Simulation summary

## CuFeGaIr [F-43m]
DFT (r2SCAN) results
volume: 13 Å³ per atom

## Ba2La2O2S3 [C2/m]
DFT (r2SCAN) results
volume: 26 Å³ per atom

## CMo2 [R-3m]
DFT (r2SCAN) results
volume: 12 Å³ per atom

## GeF4 [C2/c]
PET-MAD-S 1.6+D3(BJ) (machine-learned potential) results
volume: 14 Å³ per atom
experimental value: GeF4 (I-43m): volume = 16.50 Å³/atom (diffraction)

## AgInMnS3 [P1]
Hartree-Fock results
volume: 27 Å³ per atom

## CNNi6Zn2 [P4/mmm]
DFT (r2SCAN) results
volume: 10 Å³ per atom

## Mg3Ni7B2 [R-3m]
DFT (r2SCAN) results
volume: 12 Å³ per atom

## Ba2F6Fe [I4/mmm]
MACE-MPA-0 (machine-learned potential) results
remark: doubtful: it relaxed to a cell whose proportions differ from the given one's by over 8%
volume: 17 Å³ per atom

## C14H24Ge2 [C2/m]
DFT (LDA) results
volume: 9 Å³ per atom

## Cr3Cu3Nb4 [P4/mmm]
DFT (r2SCAN) results
volume: 15 Å³ per atom

## ordered TaAs0.25P0.75 [Cm]
hybrid DFT (HSE06) results
volume: 16 Å³ per atom

## ordered Sc0.5Al0.5N [R3m]
CHGNet 0.3.0 (machine-learned potential) results
volume: 13 Å³ per atom

## shandite-type In2Rh3S2
mBEEF results
volume: 18 Å³ per atom

## NiSi3Y [Cmmm]
rVV10 results
volume: 17 Å³ per atom
experimental value: NiSi3Y (Amm2): volume = 16.59 Å³/atom (diffraction)

## Ag3IrNiPt2 [Cm]
hybrid DFT (HSE06) results
remark: doubtful
volume: 16 Å³ per atom

## Ba2CaB6O12 [R-3]
DFT (r2SCAN) results
volume: 12 Å³ per atom
experimental value: volume = 12.48 Å³/atom (diffraction)